For manganese, the ionization energy is 7.43 eV. In the gas phase, iron has an ionization energy of 7.90 eV as a free atom.